Computed values

Nb2OF8 (space group P2/c, no. 13), F vacancy defect, at (x, y, z) = (0.46, 0.1, 0.08), Wyckoff 4g by r2SCAN+rVV10 with HSE06 band edges -> luminescence band width at 300 K for capture of a hole by the defect with charge 0 0.56 eV
NaLi2LaP2 (space group P-3m1), (10-10) surface, 11.1 Å film by MS1 (remark: doubtful: it includes the strain energy of another functional's geometry) -> surface energy σ 1.19 J m⁻²
Sr2Pt9Al16 (space group Immm, no. 71) by r²SCAN -> PDOS(EF) of strontium 4d orbitals per eV per atom of Sr 0.47, PDOS(EF) of platinum 5d orbitals per eV per atom of Pt 0.18, PDOS(EF) of aluminum 3p orbitals per eV per atom of Al 0.28
cubic BaSnO3 (space group Pm-3m) by LAK -> polycrystalline shear modulus G 105 GPa, isotropic Young's modulus 258 GPa, Poisson's ratio (polycrystalline average) 0.224, stiffness matrix element C11 288 GPa, stiffness matrix element C12 89.9 GPa, stiffness matrix element C13 89.9 GPa [observed: shear modulus 99.9 GPa (cubic, ceramic, 298 K, about 95% dense), Young's modulus 244 GPa (ceramic, 298 K, 95% dense), Poisson's ratio 0.221 (polycrystal, 95% dense, ultrasonic pulse-echo)]
Sc2Ga2Sn (space group P4/mbm, no. 127) by r²SCAN -> PDOS(EF) of scandium 3d orbitals per eV per atom of Sc 0.59, PDOS(EF) of gallium 4s orbitals per eV per atom of Ga 0.015, PDOS(EF) of gallium 4p orbitals per eV per atom of Ga 0.13, PDOS(EF) of tin 5s orbitals per eV per atom of Sn 0.039, PDOS(EF) of tin 5p orbitals per eV per atom of Sn 0.12
LaBi3S6 (space group P21/m, no. 11) by r2SCAN + SOC (remark: The undoped crystal's own electrons and holes change the coefficient by 10 μV/K or more up to 10¹⁸ per cm³ at 900 K, and the second set's often at heavier doping and lower temperature too. Those values hang on the gap, and on giving electrons and holes the same relaxation time. r2SCAN usually makes a gap too narrow. HSE06 gives these bands a gap of 1.32 eV) -> intrinsic conductivity per unit relaxation time (σ/τ) at T = 600 K 0.00037 ×10¹⁸ per Ω m s, intrinsic conductivity per unit relaxation time (σ/τ) at T = 900 K 0.016 ×10¹⁸ per Ω m s
Zr10GeBi6 (space group P-31m, no. 162) by r²SCAN -> imaginary part of the dielectric constant due to interband transitions at 0.5 eV 66, imaginary part of the dielectric constant due to interband transitions at 0.75 eV 40, imaginary part of the dielectric constant due to interband transitions at 1 eV 39, imaginary part of the dielectric constant due to interband transitions at 1.25 eV 33, imaginary part of the dielectric constant due to interband transitions at 1.5 eV 25, imaginary part of the dielectric constant due to interband transitions at 2 eV 19
AlB2 (space group P6/mmm), +2% uniaxial strain along [11-20] by r2SCAN+rVV10 -> mean atomic volume 8.6 A^3/atom
Cd4Te3Se (space group Pmm2, no. 25) by HSE -> theoretical band gap 1.39 eV
BaGeSi3O9 (space group P-6c2, no. 188) by r²SCAN -> largest linear electro-optic coefficient 1.14 pm/V, largest EO figure of merit n³r 5.37 pm/V, maximum electro-optic figure of merit n³r/ε (ε along the field) 0.71 pm/V
MgGaAlO4 (space group P4122), at 300 K by r²SCAN -> frequency at 50% cumulative lattice thermal conductivity 99 1/cm, frequency at 90% cumulative lattice thermal conductivity 241 1/cm
orthorhombic SrCuO2, -3% (010) biaxial strain by r²SCAN -> strain energy Es 14.17 meV per atom, mean biaxial stress (tension positive) -5.562 GPa